NaBeVO4 [I-4] was studied in r2SCAN shifted to the HSE06 gap, where its absorption threshold for vertical transitions at α = 1 μm⁻¹ equals 5.35 eV, its calculated excess of the optical onset over the energy gap equals 0.07 eV, its absorption threshold for vertical transitions at α = 10 μm⁻¹ equals 5.38 eV, its direct absorption coefficient at 589 nm equals 0.00 per μm and its ideal solar cell efficiency η (thickness L = 0.5 μm, direct absorption) equals 0.0 %.
RbLiIrCl6 [P312] was studied in r2SCAN+rVV10, where its electron effective mass equals 13.00 m₀.
Within r2SCAN+rVV10, ordered Cd0.5Zn0.5Te [I-42d] is found to have a mass density of 5.77 g/cm3, an energy relative to competing phases of 4 meV/atom and a cohesive energy of 2.53 eV/atom.
Within MACE-MPA-0 (machine-learned potential), LaPdGeC [P4/nmm] is found to have a lowest zone-centre optic mode frequency (negative when imaginary) of 61.04 cm^-1.
GaAlTe3 [Cc] was studied in HSE06+SOC, where its Seebeck coefficient S of the undoped material in its most conductive direction at 600 K equals -198 μV K⁻¹, its Seebeck coefficient S of the undoped material in its most conductive direction at 900 K equals -256 μV K⁻¹, its thermopower S at 600 K (undoped, direction of second-highest electrical conductivity) equals -682 μV K⁻¹, its thermopower S at 900 K (undoped, direction of second-highest electrical conductivity) equals -410 μV K⁻¹, its Seebeck coefficient S of the undoped material at 600 K along the principal axis of lowest conductivity equals -364 μV K⁻¹ and its Seebeck coefficient S of the undoped material at 900 K along the principal axis of lowest conductivity equals -281 μV K⁻¹.
Within DFT-r2SCAN, ordered Ag2In2.5Ga0.5 [C2/m] is found to have a N_4d(EF) of Ag in states/(eV·Ag atom) of 0.046, a N_5s(EF) of In in states/(eV·In atom) of 0.12, a N_5p(EF) of In in states/(eV·In atom) of 0.36, a N_4s(EF) of Ga in states/(eV·Ga atom) of 0.11 and a N_4p(EF) of Ga in states/(eV·Ga atom) of 0.33.
Within r2SCAN+rVV10, Ti2AsTe6 [C2/m] is found to have a CIE L* of 68, an a* value of 2, a CIE b* of -5 and a C* value in CIELAB color space of 6.
Within DFT-r2SCAN, Y3Ni8In [R3m] is found to have a 450 nm reflectance of 50 %, a 550 nm reflectance of 56 %, a 633 nm reflectance of 59 % and a 650 nm reflectance of 59 %.
AgPt2S4 [P2/m] was studied in DFT-HSE06, where its calculated direct gap Eg^dir equals 1.59 eV, its calculated band-gap energy (incl. SOC) equals 1.12 eV and its calculated minimum direct band gap with spin-orbit coupling equals 1.59 eV.
Within r2SCAN+rVV10, K3Tm2BiSe6 [C2/m] is found to have a mh* along a of 0.91 m₀, a m*h,b of 1.0 m₀ and a hole effective mass perpendicular to the ab plane of 12 m₀.
iron(II) oxide [Fm-3m] was studied in rVV10, where its μ_spin(Fe) equals 3.26 μ_B. Measurements on it find an ordered moment of 4.03 μB (for Fe, for the composition Fe₀.₉₉O, at 8 K, by neutron diffraction, on a powder).
LaRh6SiAs3 [P-6m2] was studied in DFT-r2SCAN, where its Si 3p PDOS per atom integrated over occupied states equals 2.6, its centre of gravity of the occupied Si 3p states with respect to the Fermi energy equals -4.82 eV, its As 4s PDOS per atom integrated over occupied states equals 1.5, its centre of gravity of the occupied As 4s states with respect to the Fermi energy equals -12.21 eV, its As 4p PDOS per atom integrated over occupied states equals 3.3 and its centre of gravity of the occupied As 4p states with respect to the Fermi energy equals -4.83 eV.
Ca2BiI [R-3m] was studied in r2SCAN+rVV10, where its rigidity modulus equals 16 GPa and its elastic modulus equals 41 GPa.
Ba2PrPaS6 [P21/c] was studied in r2SCAN+rVV10, where its m* of holes at 13° from the normal to (100) equals 3.0 m₀, its m*h,b equals 3.6 m₀ and its effective hole mass along a direction tilted 13° from the c axis equals 4.7 m₀.
Within r2SCAN+rVV10, a (100)-oriented Rb2SnTe5 surface [I4/mcm] (terminated by 2 Te over Rb2SnTe, from the bulk band edges) is found to have a CBM depth below vacuum of 4.19 eV.
Within DFT-r2SCAN, Y2Al2Sn [Cmmm] is found to have a Drude plasma energy ħΩ_p of 3.93 eV, a r.m.s. Fermi speed of 6.27 ×10⁵ m/s, a resistivity–mean free path product (ρλ) of 21.4 ×10⁻¹⁶ Ω m², a lowest Drude plasma frequency of 2.90 eV, a highest plasma frequency ωp in any direction of 4.49 eV and a ρ0λ along the best axis of 16.7 ×10⁻¹⁶ Ω m².